Pd2Cm2O7 in Fd-3m; HSE06; calculated band gap 1.52 eV
BaSrTe2O6 in R-3; HISS; calculated band gap 5.60 eV
RbYCuSe3 in P2_1/m; HSE06; calculated band gap 0.00 eV
Ag2BiGaS4 in I-4; HSE06; calculated band gap 2.29 eV
Au2Se in Pn-3m; r2SCAN+rVV10; calculated band gap 2.16 eV
perovskite BaZrS3 in Pnma; r2SCAN-L; calculated band gap 1.29 eV [measured: band gap = 1.83 eV (distorted perovskite, powder, diffuse reflectance and transmittance)]
Cs2Ca2Be3F12 in P213; HSE06; calculated band gap 9.43 eV
FeNi4 in Immm; r2SCAN; calculated band gap 0.00 eV